NaBeH3 (Pm-3m); r²SCAN; density: 1.58 g/cm³; cohesive energy: 2.49 eV/atom
CaTl2Pb2 (Cmmm); r2SCAN+rVV10; volume: 28.7 Å³ per atom
Bi2CuFeO6 (R3); r²SCAN; computed least direct gap: 0.56 eV
Bi2Sb2Se3Te3, I dopant on a Te site (site 2 of 3) in a sheet, 1 out of 6; GGA-PBEsol (remark: doubtful); work function: 4.62 eV
hexagonal InLuPd (P-62m, hexagonal); r²SCAN; energy of formation: -0.86 eV per atom
tetragonal HKS (P4/nmm, tetragonal); r²SCAN; volume: 22.5 Å³ per atom
rhombohedral BrCl3Li2 (R-3m, rhombohedral); r²SCAN; energy of formation: -1.38 eV per atom
triclinic IInLi (P-1, triclinic), wavelength: 633, thickness: 10; r2SCAN+rVV10; least plasma energy over polarisations: 0.07 eV; width of the clear window above the lowest plasmon: 0.00 eV; reflectance at 633 nm: 55 %; plasmonic quality −ε1/ε2 at 633 nm: 0.39; lightness L*: 78; redness a*: -3
CaCo3B2 (P6/mmm); GGA-PBE; computed band gap: 0.00 eV
chalcopyrite CdGeP2 (I-42d, tetragonal); an optimally tuned hybrid (PBE-based); tuned share of exact exchange at short range: 19.5 %; spread of the Wannier function that it's tuned on: 3.83 Å²
RbIO3 (R3m); the Bethe-Salpeter equation for an X-ray absorption spectrum (on r2SCAN's bands); cross-section at the first peak of the O K edge by the Bethe-Salpeter equation: 2.905 Mb
cubic double perovskite O6Pb2SbSc; a calculation of effective masses (r2SCAN on HSE06's structure, without spin-orbit coupling); mean hole mass in r2SCAN: 0.81 mₑ; density-of-states mass of the electrons: 0.68 mₑ; electron mass in the lightest direction: 0.32 mₑ; electron mass in the heaviest direction: 0.32 mₑ; electrons' distance to the next band at their edge: 1.42 eV; density-of-states mass of the holes: 2.02 mₑ
cubic HfPbPd (F-43m, cubic); PET-OMAD-S (machine-learned potential); bulk modulus: 112 GPa
C15 HfW2 (Fd-3m); PW91; density of states within about 0.2 eV of the Fermi level: 0.427 states/eV per atom
cubic CaO4Zn3 (P-43m, cubic); GGA-PBEsol; volume: 12.9 Å³ per atom
cubic PtTlY2 (Fm-3m, cubic); r²SCAN; net moment: 0.00 μB per atom
pyrochlore IrO3Pb; GGA-PBE; density: 10.70 g/cm³; energy above competing phases: 49 meV/atom; cohesive energy: 4.82 eV/atom; states at Fermi level: 0.60 per eV per atom
trigonal Li2MgSe2 (P-3m1, trigonal); r2SCAN+rVV10; lowest optical vibration: 104 cm⁻¹; highest vibration at Γ, with the longitudinal shift: 400 cm⁻¹; total width of the hyperbolic ranges: 158 cm⁻¹
beta-LiAl (Fd-3m), at 15 GPa; RPBE (remark: doubtful); density of states within about 0.2 eV of the Fermi level: 0.151 states/eV per atom
monoclinic CaO5SiTi (C2/c, monoclinic); r²SCAN; static permittivity: 74.5 [experiment: CaO5SiTi (titanite, P21/c): static permittivity 45]
cubic CIrY (P2_13, cubic); r²SCAN; volume: 15.3 Å³ per atom
monoclinic FeMnNaO4 (Pc, monoclinic); r2SCAN+U; density: 3.90 g/cm³; energy above competing phases: 26 meV/atom
SeZn; r2SCAN+rVV10; density: 5.34 g/cm³; energy above competing phases: -494 meV/atom; cohesive energy: 3.02 eV/atom [experiment: density 5.26 g/cm³ (300 K), cohesive energy 124.5 kcal/mol]
CsCl-type YZn; LAK; energy of formation: -0.40 eV per atom [experiment: formation enthalpy -89.7 kJ/mol (extrapolated from higher temperatures, at 298 K, from the vapour pressure of zinc)]